Table 8. Electron affinity of some elements
Element	EA (kJ/mol)
lutetium	23
hafnium	17
tantalum	32
tungsten	79